DFT results

an estimate of Ce³⁺'s light (r2SCAN+U ΔSCF and a learned potential's force constants) run on BaMg2Ga2N4 (#83) finished: estimated Stokes shift of Ce³⁺ = 0.08 eV, estimated width of each of Ce³⁺'s two emission bands at 300 K = 115 meV
an estimate of Ce³⁺'s light (PBEsol ΔSCF and a learned potential's force constants) run on Ba3Zn2(BO3)3F (#62) (remark: in a strongly distorted host) finished: estimated Stokes shift of Ce³⁺ = 0.55 eV, estimated width of each of Ce³⁺'s two emission bands at 300 K = 292 meV
an estimate of Ce³⁺'s light (r2SCAN+U ΔSCF and a learned potential's force constants) run on yavapaiite-type BaGe(PO4)2 (#12) finished: estimated Stokes shift of Ce³⁺ = 0.06 eV, estimated width of each of Ce³⁺'s two emission bands at 300 K = 98 meV